First-principles data

BaPtO2 (space group Cmcm), electrons by HSE06+SOC -> Seebeck coefficient at 900 K (doping 1e+18 per cm³) -581 μV/K, Seebeck coefficient at 900 K (doping 1e+19 per cm³) -384 μV/K, Seebeck coefficient at 900 K (doping 1e+20 per cm³) -196 μV/K, Seebeck coefficient at 900 K (doping 1e+21 per cm³) -70 μV/K
β-GaS (space group P63/mmc) by r2SCAN -> lattice constant a 3.595 Å, lattice constant c 16.193 Å; vs expt.: a = 3.587, c = 15.504 Å (2H hexagonal (beta), X-ray diffraction)